rock salt tin antimonide
functional: PBEsol
volumetric mass density: 7.091 g/cm³
mean NN distance: 3.042 Å
lattice parameter a: 6.085 Å
average Sb-site bond length (6 nearest neighbors): 3.042 Å
expt.: density = 6.94 g/cm³ (B1), a = 6.142 Å (cubic B1)

rock salt lanthanum monosulfide
functional: r²SCAN+rVV10
volume: 25.2 Å³ per atom
expt.: volume = 25.08 Å³/atom (diffraction)

PbZnBO3Br (#143)
functional: r2SCAN
volumetric mass density: 4.96 g/cm³
decomposition energy ΔEd (compound minus competing phases): 15 meV/atom
atomization energy per atom: 4.74 eV per atom

SnMgS2 (#141)
functional: harmonic phonons (PBEsol, with r²SCAN's Born charges)
minimum PBEsol ω_opt at Γ (< 0 if imaginary): 65 1/cm
PBEsol wavenumber of the highest mode at q = 0 with no LO-TO correction: 276 1/cm
PBEsol frequency of the softest cell-doubling mode (negative values denote imaginary modes): 52 1/cm
PBEsol frequency of the most unstable phonon mode (negative, or 0 if no mode is unstable): 0 1/cm
highest phonon frequency calculated with PBEsol: 376 1/cm
PBEsol mean phonon frequency ⟨ω⟩: 152 1/cm

Li3Bi (lithium bismuthide) (#194)
functional: PBEsol
lowest optical-branch frequency at the BZ center (negative for an imaginary mode): 37.95 1/cm

Mg2SrSb2 (#164)
functional: derived from a calculation of masses (PBEsol's bands fitted to HSE06's, without spin-orbit coupling)
HSE06 limited electron DOS mass: 1.06 mₑ

c-boron arsenide
functional: PET-OMAD-S (machine-learned potential)
empirically predicted hardness HV: 16.26 GPa
longitudinal sound velocity vl (polycrystalline): 7.289 km s⁻¹
polycrystalline shear wave velocity: 4.543 km s⁻¹
Debye temperature from elastic constants: 623.8 K
expt.: Knoop hardness = 1900 kgf/mm² (sphalerite), Debye temperature = 800 K (zincblende)

SmSF (#129)
functional: r2SCAN
remark: 4f moments left out
magnetization M: 0.00 μB/atom